Computed values

compound; space group; theory; remark; result; measured
CaFeMoSb₂(PO₄)₆; P1; r2SCAN+U; the magnetic order is undecided; "maximum atomic magnetic moment μ_max 4.06 Bohr magnetons; saturation magnetisation μ_0M_s 0.00 T; energy gain of the FM state over the most stable alternative spin configuration -1 meV per magnetic atom"; -
Co₂Ga₂Al; P-3m1; r²SCAN; the magnetic order is undecided; "maximum atomic magnetic moment μ_max 0.61 Bohr magnetons; saturation magnetisation μ_0M_s 0.20 T; absolute value of the spin polarization at EF 44 %; energy gain of the FM state over the most stable alternative spin configuration 0.0 meV per magnetic atom"; -
hexagonal nickel(II) telluride; -; r2SCAN+rVV10; the magnetic order is undecided; "maximum atomic magnetic moment μ_max 0.31 Bohr magnetons; saturation magnetisation μ_0M_s 0.00 T; absolute value of the spin polarization at EF 0.00 %; energy gain of the FM state over the most stable alternative spin configuration -0.8 meV per magnetic atom"; -
HfTaMoSe₆; P-1; r2SCAN+rVV10; -; "maximum atomic magnetic moment μ_max 0.81 Bohr magnetons; saturation magnetisation μ_0M_s 0.00 T; energy gain of the FM state over the most stable alternative spin configuration -36 meV per magnetic atom"; -
Gd2Zn6Ge3; P-62m; r²SCAN; -; "maximum atomic magnetic moment μ_max 7.10 Bohr magnetons; saturation magnetisation μ_0M_s 0.00 T; absolute value of the spin polarization at EF 0.00 %; energy gain of the FM state over the most stable alternative spin configuration -12 meV per magnetic atom"; -
LiNi2O4; Imma; r2SCAN+U; -; "maximum atomic magnetic moment μ_max 0.95 Bohr magnetons; saturation magnetisation μ_0M_s 0.18 T; energy gain of the FM state over the most stable alternative spin configuration 3.5 meV per magnetic atom"; -
CuMnTeO5F; Pna21; r2SCAN+U; -; "maximum atomic magnetic moment μ_max 3.29 Bohr magnetons; saturation magnetisation μ_0M_s 0.00 T; energy gain of the FM state over the most stable alternative spin configuration -18 meV per magnetic atom"; -
V₄SiAs₄; Pmmn; r2SCAN+rVV10; -; "maximum atomic magnetic moment μ_max 0.73 Bohr magnetons; saturation magnetisation μ_0M_s 0.00 T; absolute value of the spin polarization at EF 7 %"; -
ZrCoRh₂; Cmcm; r²SCAN; -; "maximum atomic magnetic moment μ_max 1.92 Bohr magnetons; saturation magnetisation μ_0M_s 0.00 T; absolute value of the spin polarization at EF 0.00 %; energy gain of the FM state over the most stable alternative spin configuration -20 meV per magnetic atom"; -
LiNi₃; Pm-3m; r²SCAN; -; "maximum atomic magnetic moment μ_max 0.62 Bohr magnetons; saturation magnetisation μ_0M_s 0.45 T; absolute value of the spin polarization at EF 63 %; energy gain of the FM state over the most stable alternative spin configuration 48 meV per magnetic atom"; -
PbFe₂O₄; P2₁; r2SCAN+U; -; "maximum atomic magnetic moment μ_max 3.70 Bohr magnetons; saturation magnetisation μ_0M_s 0.00 T; energy gain of the FM state over the most stable alternative spin configuration -288.5 meV per magnetic atom"; -
FeF₃ (iron(III) fluoride); C2/m; r2SCAN+U; -; "maximum atomic magnetic moment μ_max 4.08 Bohr magnetons; saturation magnetisation μ_0M_s 0.00 T; energy gain of the FM state over the most stable alternative spin configuration -76 meV per magnetic atom"; "FeF3 (Fd-3m): ordered moment 3.32 μB (for Fe, by neutron scattering); FeF3 (R-3c): saturation magnetisation 0.004 T (300 K)"